Simulation summary

With HSE, we obtain for Ir1 Rh2 Sn3 Ta3 (#44) a computed least direct gap of 1.86 eV. Calculations on Ag3 O4 V1 (#5) (non-spin-polarized) with r²SCAN yield a computed least direct gap of 1.83 eV. Calculations on P1 Ru1 Se1 (#14) with HSE yield a computed least direct gap of 1.50 eV. With HSE, we obtain for Ge4 Li2 O9 (#29) a computed least direct gap of 4.89 eV. Calculations on Li2CaTiO4 (I-42m) with r²SCAN+U yield a computed least direct gap of 5.04 eV. Calculations on H2 In1 Rb1 (#62) with HSE yield a computed least direct gap of 1.83 eV. Calculations on Na2 O11 V4 (#12) with r²SCAN+rVV10 yield a computed least direct gap of 1.68 eV. Calculations on Cs2 S6 Si1 Ti1 (#2) with HSE yield a computed least direct gap of 1.36 eV. Calculations on ZrO2 (Pbcn) with HSE yield a computed least direct gap of 5.96 eV. Experimentally, ZrO2 (monoclinic, P21/c) has a smallest direct gap of 5.3 eV (electron energy loss spectroscopy). With HSE, we obtain for F4 Li3 O2 P1 (#121) a computed least direct gap of 8.09 eV, a density of 2.14 g/cm³ and an energy above competing phases of 9 meV/atom. Calculations on Ga1 P1 Si4 (#156) with HSE yield a computed least direct gap of 2.02 eV. With HSE, we obtain for Cd1 Cs2 Ge1 Te4 (#121) a computed least direct gap of 1.93 eV. Calculations on perovskite LuGaO3 (#62) with r²SCAN yield a computed least direct gap of 4.71 eV. Calculations on Al1 Br1 S4 Sb2 (#12) with HSE yield a computed least direct gap of 2.07 eV. With HSE, we obtain for Ba3P4 (Fdd2) a computed least direct gap of 1.09 eV. With HSEsol, we obtain for Sr2ZnWO6 (I4/m) a computed least direct gap of 4.83 eV, a density of 7.11 g/cm³ and an energy above competing phases of -12 meV/atom. With HSE, we obtain for Cs2 In3 (#139) a computed least direct gap of 0.29 eV. With HSE, we obtain for Nb2 O11 Sr1 V2 (#166) a computed least direct gap of 3.58 eV. As measured, Nb2 O11 Sr1 V2 (Cm) has a band gap of 2.01 eV (powder, UV-vis diffuse reflectance). With HSEsol, we obtain for Na1 Se2 Tl1 (#122) a computed least direct gap of 1.53 eV, a density of 5.15 g/cm³ and an energy above competing phases of -7 meV/atom. Calculations on tetragonal TlTcO4 with r²SCAN yield a computed least direct gap of 2.59 eV and a computed band gap with spin-orbit coupling of 2.48 eV. Calculations on Ge1 O6 Sr4 (#167) with HSE yield a computed least direct gap of 4.53 eV, a density of 5.41 g/cm³ and an energy above competing phases of 99 meV/atom. With HSE, we obtain for CsHg4Cl5 (C2/m) a computed least direct gap of 3.51 eV. With HSE, we obtain for Cs2 Se1 (#139) a computed least direct gap of 1.92 eV. Calculations on H6 K2 Pd1 (#225) with HSE yield a computed least direct gap of 4.54 eV. Calculations on Bi2 Ca2 Cl5 Te1 (#164) with r²SCAN+rVV10 yield a computed least direct gap of 0.28 eV. Calculations on Bi2 O6 Ti1 Zn1 (#99) with HSE yield a computed least direct gap of 3.46 eV, a density of 7.70 g/cm³ and an energy above competing phases of 69 meV/atom. With HSE06+D3, we obtain for α-ZrNI a computed least direct gap of 2.18 eV, a density of 5.56 g/cm³ and an energy above competing phases of 23 meV/atom. In the lab, it shows a density of 5.31 g/cm³ (FeOCl type, X-ray density, X-ray powder diffraction). Calculations on Na1 O6 Sc1 Ti2 (#31) with HSE yield a computed least direct gap of 4.30 eV and a density of 4.16 g/cm³. Calculations on vacancy-ordered double perovskite Rb2PtI6 with HSE yield a computed least direct gap of 1.06 eV. In experiments on it, the band gap is 1.33 eV (powder). Calculations on F4 Nb1 O1 Tl1 (#5) with HSE yield a computed least direct gap of 5.14 eV and a computed band gap with spin-orbit coupling of 5.07 eV. Calculations on Ag3 F2 (#139) with HSE yield a computed least direct gap of 3.12 eV and a density of 6.70 g/cm³. Calculations on Ag1 I6 In1 Mg1 (#146) with HSE yield a computed least direct gap of 2.28 eV.